Calculated properties

formula  symmetry  system  lab value  functional  result
NaLuMnSc2F12  P1  -  -  r²SCAN  density 4.96 g/cm³; energy above competing phases 40 meV/atom; cohesive energy 5.47 eV/atom
Ca$_{4}$SiO$_{6}$  R$\bar{3}$c  -  -  r²SCAN  magnetic moment 0.00 μB/atom
AlAs  -  +1% uniaxial strain along [001], other dimensions held  unstrained AlAs (zincblende, F-43m): smallest direct gap 3.02 eV (300 K, earlier measurement quoted from literature)  PBE0  calculated smallest direct gap 3.434 eV
TiHfCO  P4/mmm  -  -  SevenNet-0 (machine-learned potential)  shear modulus (Hill average) 95.08 GPa; Young's modulus (Hill average) 251.7 GPa; elastic constant C11 354.8 GPa; elastic constant C12 234.1 GPa; elastic constant C13 123.9 GPa; elastic constant C33 468.7 GPa